Calculated properties

Q: What does r2SCAN+U+rVV10 give for monoclinic MnGa2I2Cl6 [No. 12]?
A: The magnetization M is 0.45 Bohr magnetons per atom.

Q: What does r2SCAN+rVV10 give for cubic Mn2CoGe [No. 216] (shear strain of +4.5% between the [110] and [001] directions) (remark: doubtful: the run may have ended in a false, metastable or unconverged electronic or spin state)?
A: The magnetization M is 2.19 Bohr magnetons per atom.
As measured, unstrained Mn2CoGe (F-43m) has a saturation moment per atom of 0.7475 μB (polycrystal, 5 K, SQUID).

Task: estimate the HSEsol result for BaCdSe2 [Pnma].
Answer: magnetization M 0.00 Bohr magnetons per atom

Task: estimate the HSE06+D3 result for chalcopyrite CuAlTe2.
Answer: magnetization M 0.00 Bohr magnetons per atom